Calculated properties

According to DFT-PBEsol, tetragonal actinium oxybromide (#129) has a volume per atom of 22.5 A^3/atom. Experimentally, it has a volume of 22.62 Å³/atom (diffraction).